Formula & Space group & System & Method & Remark & Result & experiment \\
\hline
A15 Mo$_3$Si & - & - & r2SCAN+rVV10 & - & isotropic modulus of rigidity 143 GPa; isotropic Young's modulus 365 GPa; ν (polycrystalline) 0.275; C11 509 GPa; C12 151 GPa; C13 151 GPa & Young's modulus = 304.11 GPa, C11 = 505 GPa (single crystal, nanoindentation) \\
tetragonal NiSi$_2$Zr & P4mm, tetragonal & - & DFT-r2SCAN & - & V/N 15.1 Å3/atom & - \\
orthorhombic BSc$_2$ & Pmmm, orthorhombic & - & DFT-r2SCAN & - & mass density 3.19 g/cm³; E$_{compound}$ − E$_{competing}$ phases 88 meV/atom; cohesive energy of the solid 5.11 eV/atom; density of states at the Fermi level 0.73 per eV per atom & - \\
tetragonal Al$_5$BiN$_2$P$_2$ & I$\bar{4}$m2, tetragonal & - & DFT-r2SCAN & - & mass density 4.151 g/cm³; mean nearest-neighbour (NN) spacing 2.149 Å; a 3.542 Å; c-axis lattice parameter 27.67 Å; average distance from the Bi site to its 4 nearest neighbors 2.876 Å & - \\
rhombohedral Ba$_3$ScTe$_8$Y$_3$ & R$\bar{3}$m, rhombohedral & - & r2SCAN+rVV10 & - & unscreened free-carrier plasma energy ħω_p 2.69 eV; smallest principal value of unscreened ħω_p 2.53 eV; lowest plasmon excitation energy 1.09 eV; width of the transparency window above the plasmon 1.25 eV; percentage of solar radiation absorbed by an opaque slab 73 %; visible light transmittance of a 10 nm film 78 % & - \\
Mg6Zn6In & Immm & - & DFT-r2SCAN & - & EFG tensor eigenvalue V$_{zz}$ for In 12.5 ×10²¹ V/m²; In-site field-gradient asymmetry parameter 0.09; modulus of the indium nuclear quadrupole coupling e²Qq/h 233 MHz; maximum indium nuclear quadrupole resonance (NQR) frequency 38.8 MHz & - \\
KCuPaSe3 & Cmcm & - & r2SCAN+rVV10 & - & average atomic basin volume of potassium from Bader analysis 21.1 Å³; average atomic basin volume of copper from Bader analysis 14.7 Å³; average atomic basin volume of protactinium from Bader analysis 20.9 Å³; average atomic basin volume of selenium from Bader analysis 33.9 Å³ & - \\
antipolar orthorhombic O$_2$Zr & - & conduction electrons & r2SCAN + SOC & - & Seebeck coefficient S at T = 900 K and doping concentration 1e+18 cm⁻³ -761 uV/K; Seebeck coefficient S at T = 900 K and doping concentration 1e+19 cm⁻³ -562 uV/K; Seebeck coefficient S at T = 900 K and doping concentration 1e+20 cm⁻³ -366 uV/K; Seebeck coefficient S at T = 900 K and doping concentration 1e+21 cm⁻³ -179 uV/K & - \\
monoclinic Ca$_2$Nb$_2$O$_7$ & C2/m, monoclinic & - & DFT-r2SCAN & - & V/N 16.0 Å3/atom & Ca2Nb2O7 (Pna21): volume = 12.72 Å³/atom (diffraction) \\
tetragonal Ba$_2$S$_2$Se$_2$Ta & I4/mmm, tetragonal & neutral sulfur-on-selenium antisite, 35-atom supercell, referenced to the pure elements & r2SCAN+rVV10 & - & energy of formation -0.27 eV & - \\
perovskite O$_3$SnSr & Pnma, orthorhombic & strontium-on-tin antisite, at the allowed chemical potentials that minimize its formation energy & r2SCAN with HSE06 band edges & further charges may be stable & formation energy (E$_F$ = E$_g$/2) 3.57 eV & - \\
Zr3Ir4 & R-3 & (11-20) surface & DFT-r2SCAN & - & E$_{vac}$ − E$_F$ 4.27 eV & - \\
V4AlC3 MAX phase & P63/mmc & - & DFT-r2SCAN & - & energy below which phonons contribute half of the electrical resistivity at 77 K 29 meV & - \\
orthorhombic PdSe$_2$ (001)/tetragonal PrSF (001) interface & - & - & r2SCAN+rVV10 & - & work of separation 0.56 J m⁻²; smallest cross-interface atomic separation 3.30 Å; interfacial dipole energy -0.53 eV & - \\
orthorhombic GeLa$_{12}$Si$_5$ & Immm, orthorhombic & - & DFT-r2SCAN & - & Néel temperature 39 K; T$_{MFA}$ 51 K; Weiss temperature -10 K; magnon band width 58 meV & - \\
trigonal Mn$_8$ZnZr$_3$ & P3m1, trigonal & - & DFT-r2SCAN & - & formation energy from the elements -0.09 eV/atom & - \\